First-principles data

| Compound | Space group | Method | Result | experiment |
|---|---|---|---|---|
| tetragonal HgK2GeTe4 | #121 | r²SCAN+rVV10 | computed min. direct gap 0.64 eV; computed band gap in the presence of spin-orbit coupling 0.34 eV | - |
| triclinic SiH3Te | #2 | HSE | computed min. direct gap 0.55 eV; computed band gap in the presence of spin-orbit coupling 0.52 eV; computed smallest same-k valence-to-conduction gap with SOC 0.54 eV | - |
| trigonal ZrGe2O6 | #162 | HSE | computed min. direct gap 5.49 eV; computed band gap in the presence of spin-orbit coupling 5.31 eV | - |
| orthorhombic RbSH·H2O | #36 | HSE | computed min. direct gap 4.87 eV; computed band gap in the presence of spin-orbit coupling 4.87 eV | - |
| trigonal Ba6N3IBr2 | #164 | HSE | computed min. direct gap 1.91 eV; computed band gap in the presence of spin-orbit coupling 1.90 eV; computed smallest same-k valence-to-conduction gap with SOC 1.90 eV | - |
| Ni2CoBr6 | C2/m | HSE | computed min. direct gap 3.48 eV | - |
| rhombohedral NpMnBr6 | #148 | r²SCAN+U | computed min. direct gap 1.59 eV; computed band gap in the presence of spin-orbit coupling 1.55 eV | - |
| monoclinic BaCoSe2O6 | #15 | HSE | computed min. direct gap 4.14 eV | - |
| CsKAuH3 | P63/mmc | HSE | computed min. direct gap 3.50 eV; computed band gap in the presence of spin-orbit coupling 3.16 eV; computed smallest same-k valence-to-conduction gap with SOC 3.42 eV | - |
| trigonal Ca3Sr2O5 | #164 | r²SCAN | computed min. direct gap 3.77 eV | - |
| monoclinic RhCd2F8 | #12 | HSE | computed min. direct gap 2.32 eV | - |
| RaReO4 | I41/a | r²SCAN | computed min. direct gap 1.05 eV; computed band gap in the presence of spin-orbit coupling 0.94 eV | - |
| SrFeTeO6 | C2 | HSE | computed min. direct gap 2.20 eV; computed band gap in the presence of spin-orbit coupling 2.04 eV | - |
| cubic MgLi2Si | #215 | HSE | computed min. direct gap 0.60 eV; ρ 1.73 g/cc; energy relative to competing phases -22 meV per atom | - |
| triclinic C12H2AgBr2N4 | #2 | HSE | computed min. direct gap 0.66 eV; computed band gap in the presence of spin-orbit coupling 0.55 eV | - |
| triclinic LiCoPO4F | #2 | HSE | computed min. direct gap 2.90 eV | - |
| monoclinic C12H12CuN2O6 | #9 | HSE | computed min. direct gap 4.18 eV | - |
| monoclinic Bi3SbS6 | #8 | HSE | computed min. direct gap 1.88 eV | - |
| monoclinic TiCrCl6 | #15 | HSE | computed min. direct gap 2.45 eV | - |
| Rb2AuF | Pnma | r²SCAN+rVV10 | computed min. direct gap 3.15 eV; computed band gap in the presence of spin-orbit coupling 2.86 eV | - |
| tetragonal MgTe | #136 | HSE | computed min. direct gap 3.32 eV; computed band gap in the presence of spin-orbit coupling 3.08 eV; computed smallest same-k valence-to-conduction gap with SOC 3.08 eV | MgTe (F-43m): band gap 3.6 eV; MgTe (zincblende, F-43m): band gap 3.4 eV (direct, low temperature) |
| Sr2GeTe4 | Ama2 | HSE | computed min. direct gap 1.18 eV; computed band gap in the presence of spin-orbit coupling 1.00 eV; computed smallest same-k valence-to-conduction gap with SOC 1.15 eV | - |
| La2ZnNiO6 | C2/m | r²SCAN+U | computed min. direct gap 1.54 eV | - |
| trigonal NbTaPbO6 | #163 | HSE | computed min. direct gap 3.83 eV; computed band gap in the presence of spin-orbit coupling 3.31 eV; computed smallest same-k valence-to-conduction gap with SOC 3.53 eV | - |